First-principles data

SrZnMn(PO4)2 (P-1)
functional: r²SCAN+U
hole mass m$_{h}$ at 6 degrees from [111]: 40 m₀

HgPb$_{3}$S$_{3}$Te (Pmm2)
functional: DFT-PBEsol
softest optical mode frequency at q = 0 (negative if unstable): 17.34 cm⁻¹

ThHTeI (R3m)
functional: r²SCAN+rVV10
mean on-site interatomic force constant (IFC) for Th: 188 N/m
mean on-site interatomic force constant (IFC) for H: 47 N/m
mean on-site interatomic force constant (IFC) for Te: 99 N/m
mean on-site interatomic force constant (IFC) for I: 67 N/m

Cu2CdSiTeSe3 (Cm), holes
functional: r²SCAN + spin-orbit coupling
remark: The undoped crystal's own electrons and holes change the coefficient by 10 μV/K or more up to 10¹⁸ per cm³ at 600 K and up to 10¹⁹ at 900 K, and the second set's often at heavier doping and lower temperature too. Those values, of which some even have their sign reversed, hang on the gap, and on giving electrons and holes the same relaxation time. r2SCAN usually makes a gap too narrow. HSE06 gives these bands a gap of 1.28 eV
S at carrier concentration 1e+18 cm⁻³ and T = 300 K: 469 μV K⁻¹
S at carrier concentration 1e+19 cm⁻³ and T = 300 K: 285 μV K⁻¹
S at carrier concentration 1e+20 cm⁻³ and T = 300 K: 151 μV K⁻¹
S at carrier concentration 1e+21 cm⁻³ and T = 300 K: 76 μV K⁻¹

Fe$_{3}$Sr$_{2}$O$_{5}$ (Cmmm), (100)-layered antiferromagnetic order
functional: DFT-r2SCAN
crystal density: 5.102 g/cm3
average nearest-neighbor distance: 2.102 angstrom

Pt$_{2}$FeCr (I$\bar{4}$m2)
functional: DFT-r2SCAN
chromium 3d occupation number per atom: 4.9
Cr 3d-band center vs. E$_{F}$ (occupied states): -2.30 eV
iron 3d occupation number per atom: 6.4
Fe 3d-band center vs. E$_{F}$ (occupied states): -3.80 eV
platinum 5d occupation number per atom: 9.0
Pt 5d-band center vs. E$_{F}$ (occupied states): -3.81 eV

Bi$_{4}$Pd$_{15}$Mg (P4/mmm)
functional: DFT-r2SCAN
density of states at the Fermi energy including spin-orbit interaction: 0.42 per eV per atom

GaY$_{3}$N (Pm$\bar{3}$m), -0.8% strain applied along the [001] axis
functional: DFT-HSE06
theoretical bandgap energy: 0.00 eV

Pd6PtBi2 (C2/m)
functional: DFT-r2SCAN
shear modulus: 25.9 GPa
E: 73.3 GPa
transverse contraction ratio: 0.42
crystal density: 13.5 g/cm3
bulk modulus B: 148 GPa
elastic anisotropy index Aᵁ: 2.0

Hf2FeGa (P4/mmm)
functional: DFT-r2SCAN
lightness (L*): 78
colour parameter a*: -3
CIELAB yellow-blue coordinate b*: 2
C* (CIELAB color): 3

ordered Si$_{0.5}$Ge$_{1.5}$N$_{2}$O (P1)
functional: DFT-r2SCAN
crystal density: 4.179 g/cm3
average nearest-neighbor distance: 1.728 angstrom
cell parameter a: 5.052 angstrom
b-axis length: 5.417 angstrom
lattice parameter c: 5.423 angstrom
avg. distance from Si to its 4 NNs: 1.703 angstrom

BiCuHfS4 (Imma)
functional: DFT-HSE06
theoretical minimum direct energy gap: 1.36 eV
theoretical band gap including spin-orbit coupling: 1.13 eV
theoretical direct band gap with SOC: 1.30 eV

Co (P4$_{1}$32), (110) in-plane biaxial strain of -4.5%
functional: PET-OMat-S (machine-learned potential)
volume: 10.4 Å3/atom
experimental value: unstrained Co (Fm-3m): volume = 11.17 Å³/atom (diffraction)

W$_{5}$Nb$_{4}$La$_{4}$O$_{27}$ (Cmmm)
functional: DFT-r2SCAN
crystal density: 6.91 g/cm3
cohesive energy of the solid: 6.79 eV per atom
DOS at the Fermi level: 0.237 per eV per atom

BaPd2Au (R-3m)
functional: DFT-r2SCAN
density of states at the Fermi energy including spin-orbit interaction: 0.29 per eV per atom

orthorhombic ZrPbO$_{3}$, V$_{O}$, 4e site (0, 0, 0.3)
functional: r²SCAN with HSE06 band edges
remark: further charges may be stable
(0/2+) thermodynamic transition level above the valence band edge: 2.77 eV
(0/2+) thermodynamic transition level below the conduction band edge: 1.09 eV
(2−/0) thermodynamic transition level above the valence band edge: 3.52 eV
(2−/0) thermodynamic transition level below the conduction band edge: 0.34 eV

Mg2Co3Ge (R-3m)
functional: r²SCAN + spin-orbit coupling
orbital moment μ$_{L}$ of Co for spins parallel to the c axis: 0.085 Bohr magnetons
Co orbital magnetic moment (spin quantization axis along a): 0.062 Bohr magnetons

zinc-blende CuCl (100), terminated by half a layer of Cu over Cl
functional: DFT-r2SCAN
perpendicular relaxation of the outermost copper atoms away from the slab's central plane: -1.40 angstrom

ordered CdSiAs$_{0.5}$P$_{1.5}$ (C2)
functional: phonons at Γ and the response to a field (r²SCAN)
zero-frequency dielectric constant ε(0) given to AMSET: 12.5
effective polar-optical-phonon (POP) energy: 35 meV

TlLi$_{2}$SbO$_{4}$ (I$\bar{4}$2m)
functional: r²SCAN+D4
m$_{h}$* (harmonic average over directions): 1.213 m₀

Ti$_{5}$ZrN$_{6}$ (C2/m)
functional: DFT-r2SCAN
volume: 9.9 Å3/atom

Bi$_{2}$O$_{2}$Se (100) (C2/c), terminated by Bi over O, from the bulk band edges
functional: DFT-HSE06
surface electron affinity χ: 3.05 eV

ErBiW2O9 (Pnma)
functional: HSEsol
volume: 13.2 Å3/atom
experimental value: volume = 13.79 Å³/atom (293 K, diffraction)

Mg5Pt6Ag (Immm)
functional: DFT-r2SCAN
platinum 5d occupation number per atom: 9.4
Pt 5d-band center vs. E$_{F}$ (occupied states): -3.02 eV
silver 4d occupation number per atom: 9.8
Ag 4d-band center vs. E$_{F}$ (occupied states): -4.80 eV